First-principles data

| Compound | Space group | Case | measured | Theory | Remark | Net moment [μB per atom] |
|---|---|---|---|---|---|---|
| Ce2Se2BrCl | P-4m2 | +2% uniaxial strain along [001] | - | GGA-PBEsol | - | 0.32 |
| Cr3Si | Fm-3m, no. 225 | - | - | r2SCAN-L | doubtful | 0.50 |
| Ba5Al | P4/mmm, no. 123 | - | - | r²SCAN | - | 0.00 |
| MnAsS4 | C2/m | - | - | rev-vdW-DF2 | - | 0.34 |
| KPaTe2 | R-3m, no. 166 | - | - | r2SCAN+rVV10 | - | 0.00 |
| Cs3RbAu4 | Im-3m, no. 229 | - | - | r²SCAN | - | 0.00 |
| HfFePd6 | P4/mmm, no. 123 | - | - | r²SCAN | not the ground state | 0.55 |
| Fe2Ni8Ge | C2/m, no. 12 | - | - | r²SCAN | - | 0.95 |
| α-MnO2 | - | - | - | AM05 | not the ground state | 1.00 |
| CoPd4Ni2Ag | P4mm, no. 99 | - | - | GGA-PBEsol | - | 0.58 |
| TiAu2 | I4/mmm, no. 139 | - | - | r2SCAN+D4 | in its own antiferromagnetic order | 0.00 |
| Fe3Ir13 | Amm2, no. 38 | - | - | r²SCAN | - | 0.00 |
| Ba4AuSe3 | Pmmm, no. 47 | - | - | r2SCAN+rVV10 | - | 0.05 |
| VCr2S6 | P-31m, no. 162 | - | - | HSE | - | 0.58 |
| hcp Sc | P63/mmc, no. 194 | - | - | r²SCAN | - | 0.68 |
| MnNi2PdN | P4/mmm | - | - | r²SCAN | - | 0.99 |
| Ag2CdSiS4 | I-42m, no. 121 | - | - | r²SCAN | - | 0.00 |
| CaLaFe2Ge4 | P1, no. 1 | - | - | r²SCAN | - | 0.00 |
| TiVNi2Si4 | P4/mmm, no. 123 | - | - | PBEsol+SOC | - | 0.09 |
| Ni2PdCu | P4/mmm, no. 123 | - | - | r²SCAN | - | 0.40 |
| TiCrIrZn | F-43m, no. 216 | - | - | WC | - | 0.73 |
| Mg14CrZn | Amm2, no. 38 | - | - | r²SCAN | - | 0.00 |
| Sc2CuC2 | I4/mmm, no. 139 | - | - | r²SCAN | - | 0.00 |
| EuIn2P2 | P63/mmc, no. 194 | - | saturation moment per atom = 1.408 μB (hexagonal layered Zintl phase, single crystal, magnetization) | r2SCAN+rVV10 | - | 1.40 |
| MoCu3Co2 | P-6m2, no. 187 | - | - | r²SCAN | - | 0.65 |
| zeta-Mn2N | Pbcn, no. 60 | - | - | r²SCAN | - | 0.00 |
| CrMoO4 | Cmm2, no. 35 | - | - | r²SCAN | - | 0.00 |
| LiSr2BiSe | P21/m, no. 11 | - | - | r²SCAN | - | 0.00 |
| Lu3Cu3AlSi2 | Cmc21, no. 36 | - | - | r²SCAN | - | 0.00 |
| V2B3 | Cmcm | - | - | r²SCAN | - | 0.00 |
| MgMnPt4Ga2 | C2/m, no. 12 | - | - | r²SCAN | - | 0.54 |
| YZrAsS5 | P21/c, no. 14 | - | - | r2SCAN+rVV10 | - | 0.00 |